DFT results

Calculations on InB₃P₄ [P4̄m2] with PET-OMat-S (machine-learned potential) yield a polycrystalline shear modulus in the Voigt-Reuss-Hill approximation of 67.03 GPa, a polycrystalline Young's modulus (Hill) of 168.7 GPa, a C11 of 205.7 GPa, a C12 of 47.43 GPa, a C13 of 84.68 GPa and a C33 of 206.7 GPa. With SevenNet-0 (machine-learned potential), we obtain for HfSnSiGeO₈ [Imm2] a polycrystalline shear modulus in the Voigt-Reuss-Hill approximation of 111.9 GPa, a polycrystalline Young's modulus (Hill) of 286.7 GPa, a ν_H of 0.281, a longitudinal acoustic velocity (polycrystalline average) of 7.346 km/s, a shear sound speed (polycrystalline) of 4.054 km/s and a Debye temperature from elastic constants of 610.6 K. Calculations on Sn₃SiGe₄ [P4̄3m] with DFT (LDA) yield a polycrystalline shear modulus in the Voigt-Reuss-Hill approximation of 41.39 GPa, a polycrystalline Young's modulus (Hill) of 101.4 GPa, a mixing enthalpy with respect to F4̄3m SiGe and F4̄3m SnGe of 26.72 meV/atom, a ν_H of 0.225, an estimated Vickers hardness (empirical correlation) of 6.250 GPa and a longitudinal acoustic velocity (polycrystalline average) of 4.599 km/s. Calculations on HfTiNbN3 [I4mm] with PET-MAD-S 1.6 (machine-learned potential) yield a polycrystalline shear modulus in the Voigt-Reuss-Hill approximation of 127.7 GPa, a polycrystalline Young's modulus (Hill) of 324.2 GPa, a C11 of 430.2 GPa, a C12 of 223.5 GPa, a C13 of 98.65 GPa and a C33 of 424.4 GPa. With optB88-vdW, we obtain for cesium hexaiodoplatinate(IV) (Cs₂PtI₆) [Fm3̄m] a polycrystalline shear modulus in the Voigt-Reuss-Hill approximation of 7.14 GPa, a polycrystalline Young's modulus (Hill) of 18.31 GPa, a C11 of 19.96 GPa, a C12 of 10.99 GPa and a C44 of 9.76 GPa. Calculations on Ga₂AlAs₃ [I4̄m2] with PET-OMAD-S (machine-learned potential) yield a polycrystalline shear modulus in the Voigt-Reuss-Hill approximation of 36.84 GPa, a polycrystalline Young's modulus (Hill) of 92.91 GPa, a ν_H of 0.261, an estimated Vickers hardness (empirical correlation) of 5.562 GPa, a longitudinal acoustic velocity (polycrystalline average) of 4.897 km/s and a shear sound speed (polycrystalline) of 2.785 km/s. With PET-OMat-S (machine-learned potential), we obtain for ZrVWC2 [R3m] a polycrystalline shear modulus in the Voigt-Reuss-Hill approximation of 116.1 GPa, a polycrystalline Young's modulus (Hill) of 296.2 GPa, a C11 of 393.0 GPa, a C12 of 107.9 GPa, a C13 of 146.2 GPa and a C33 of 392.5 GPa. Calculations on lime (CaO) with PET-OMAD-S (machine-learned potential) yield a polycrystalline shear modulus in the Voigt-Reuss-Hill approximation of 76.15 GPa, a polycrystalline Young's modulus (Hill) of 185.6 GPa, a C11 of 217.8 GPa, a C12 of 55.89 GPa, a C44 of 73.12 GPa and a ν_H of 0.218. When CaO (Fm-3m) is measured, the shear modulus is 81.2 GPa (lime, 298 K, isotropic average), the Young's modulus is 200 GPa (ceramic), the C11 is 223 GPa (NaCl type, single crystal, 298 K, adiabatic), the C12 is 60 GPa (lime, single crystal, 298 K), the C44 is 81 GPa (single crystal, single-crystal ultrasonics) and the Poisson's ratio is 0.218 (rock salt, 298 K, Hill average of single-crystal constants, pulse ultrasonics). With PET-OMAD-S (machine-learned potential), we obtain for zinc-blende ZnS [F-43m] a polycrystalline shear modulus in the Voigt-Reuss-Hill approximation of 33.31 GPa, a polycrystalline Young's modulus (Hill) of 87.15 GPa, a C11 of 102.4 GPa, a C12 of 62.40 GPa, a C44 of 46.89 GPa and a Γ-point frequency of the computational cell's topmost phonon branch of 320.4 1/cm. Experimentally, it has a shear modulus of 33 GPa (cubic, polycrystal, 293 K, isotropic average from single-crystal data), a Young's modulus of 75 GPa (zincblende), a C11 of 107.9 GPa (cubic, single crystal, 298 K), a C12 of 65.3 GPa (single crystal, 300 K) and a C44 of 46.3 GPa (zinc blende). With MACE-MPA-0 (machine-learned potential), we obtain for Ba₂SrSn₃O₉ [Cmmm] a polycrystalline shear modulus in the Voigt-Reuss-Hill approximation of 82.65 GPa, a polycrystalline Young's modulus (Hill) of 205.8 GPa, a ν_H of 0.245, a longitudinal acoustic velocity (polycrystalline average) of 6.072 km/s, a shear sound speed (polycrystalline) of 3.529 km/s and a Debye temperature from elastic constants of 479.3 K. Calculations on NbFeAs [F4̄3m] with DFT (PBEsol) yield a polycrystalline shear modulus in the Voigt-Reuss-Hill approximation of 103.5 GPa, a polycrystalline Young's modulus (Hill) of 266.4 GPa, a C11 of 356.5 GPa, a C12 of 135.2 GPa, a C44 of 98.91 GPa and a Γ-point frequency of the computational cell's topmost phonon branch of 348.5 1/cm. With PET-OMAD-S (machine-learned potential), we obtain for rock-salt scandium monoantimonide a polycrystalline shear modulus in the Voigt-Reuss-Hill approximation of 36.15 GPa, a polycrystalline Young's modulus (Hill) of 91.92 GPa, a C11 of 165.1 GPa, a C12 of 17.93 GPa, a C44 of 21.49 GPa and a Γ-point frequency of the computational cell's topmost phonon branch of 213.6 1/cm. Calculations on CaMg₂Bi₂ [P3̄m1] with PET-OMAD-S (machine-learned potential) yield a polycrystalline shear modulus in the Voigt-Reuss-Hill approximation of 23.87 GPa, a polycrystalline Young's modulus (Hill) of 58.47 GPa, a C11 of 68.32 GPa, a C12 of 22.65 GPa, a C13 of 19.00 GPa and a C33 of 61.59 GPa. With DFT (PBEsol), we obtain for zirconium titanate (ZrTiO₄) [I4₁/amd] a polycrystalline shear modulus in the Voigt-Reuss-Hill approximation of 54.92 GPa, a polycrystalline Young's modulus (Hill) of 151.0 GPa, a C11 of 333.8 GPa, a C12 of 113.6 GPa and a C13 of 135.8 GPa. When ZrTiO4 (alloy, Pbcn) is measured, the Young's modulus is 161 GPa (impulse excitation on ceramics of several porosities). Calculations on Zr₃CN₂ [I4/mmm] with PET-OMat-S (machine-learned potential) yield a polycrystalline shear modulus in the Voigt-Reuss-Hill approximation of 149.7 GPa, a polycrystalline Young's modulus (Hill) of 369.8 GPa, a C11 of 427.5 GPa, a C12 of 163.0 GPa, a C13 of 111.3 GPa and a C33 of 466.2 GPa. Calculations on lithium hydride (LiH) [Fm3̄m] with PET-OMAD-S (machine-learned potential) yield a polycrystalline shear modulus in the Voigt-Reuss-Hill approximation of 37.61 GPa, a polycrystalline Young's modulus (Hill) of 84.54 GPa, a C11 of 87.12 GPa, a C12 of 12.61 GPa, a C44 of 37.86 GPa and a Γ-point frequency of the computational cell's topmost phonon branch of 986.3 1/cm. As measured, it has a shear modulus of 36.5 GPa (polycrystal, 298 K, 7Li isotope, Voigt average of single-crystal constants, ultrasound), a Young's modulus of 77.6 GPa (powder, ultrasonic pulse-echo), a C11 of 67.5 GPa (NaCl type, single crystal, 298 K, 7Li isotope, ultrasonic), a C12 of 14.85 GPa (single crystal, 298 K, natural Li isotopes, adiabatic) and a C44 of 46.37 GPa (B1, single crystal, 298 K). Calculations on cubic dirubidium sulfide with PET-OMAD-S (machine-learned potential) yield a polycrystalline shear modulus in the Voigt-Reuss-Hill approximation of 7.34 GPa, a polycrystalline Young's modulus (Hill) of 19.55 GPa, a C11 of 31.73 GPa, a C12 of 13.07 GPa, a C44 of 6.25 GPa and a ν_H of 0.331. Calculations on LiIrIn2 [Fm-3m] with PET-OMAD-S (machine-learned potential) yield a polycrystalline shear modulus in the Voigt-Reuss-Hill approximation of 37.86 GPa, a polycrystalline Young's modulus (Hill) of 101.9 GPa, a C11 of 129.1 GPa, a C12 of 100.1 GPa, a C44 of 70.37 GPa and a ν_H of 0.345. Calculations on Pb₂TeS [P4/mmm] with DFT (PBEsol) yield a polycrystalline shear modulus in the Voigt-Reuss-Hill approximation of 28.57 GPa, a polycrystalline Young's modulus (Hill) of 72.38 GPa, a ν_H of 0.267, a longitudinal acoustic velocity (polycrystalline average) of 3.346 km/s, a shear sound speed (polycrystalline) of 1.888 km/s and a Debye temperature from elastic constants of 201.8 K. With PET-OMAD-S (machine-learned potential), we obtain for ZnHgSeTe [R3m] a polycrystalline shear modulus in the Voigt-Reuss-Hill approximation of 15.87 GPa, a polycrystalline Young's modulus (Hill) of 42.80 GPa, a C11 of 67.23 GPa, a C12 of 32.83 GPa, a C13 of 34.55 GPa and a C33 of 88.33 GPa. With PET-MAD-S 1.6 (machine-learned potential), we obtain for hexagonal tantalum diboride a polycrystalline shear modulus in the Voigt-Reuss-Hill approximation of 200.2 GPa, a polycrystalline Young's modulus (Hill) of 474.2 GPa, a C11 of 501.5 GPa, a C12 of 106.2 GPa, a C13 of 158.8 GPa and a C33 of 405.2 GPa. Measurements on TaB2 (P6/mmm) find a shear modulus of 228 GPa (powder) and a Young's modulus of 550 GPa. With PET-OMat-S (machine-learned potential), we obtain for Ti2RhCu [P4mm] a polycrystalline shear modulus in the Voigt-Reuss-Hill approximation of 56.71 GPa, a polycrystalline Young's modulus (Hill) of 150.5 GPa, a C11 of 184.9 GPa, a C12 of 126.1 GPa, a C13 of 124.4 GPa and a C33 of 182.3 GPa. Calculations on CoPdGe₂ [P2₁] with PET-OMat-S (machine-learned potential) yield a polycrystalline shear modulus in the Voigt-Reuss-Hill approximation of 32.79 GPa and a polycrystalline Young's modulus (Hill) of 89.17 GPa. With DFT (PBEsol), we obtain for rock-salt cadmium monosulfide a polycrystalline shear modulus in the Voigt-Reuss-Hill approximation of 38.33 GPa, a polycrystalline Young's modulus (Hill) of 99.87 GPa, an energy relative to wurtzite of 84.81 meV/atom, a ν_H of 0.303, a longitudinal acoustic velocity (polycrystalline average) of 4.723 km/s and a shear sound speed (polycrystalline) of 2.512 km/s. Experimentally, CdS (P63mc) has a shear modulus of 15 GPa, a Young's modulus of 45 GPa, a Poisson's ratio of 0.38, a longitudinal speed of sound of 4.5 km/s (300 K) and a transverse speed of sound of 1.76 km/s.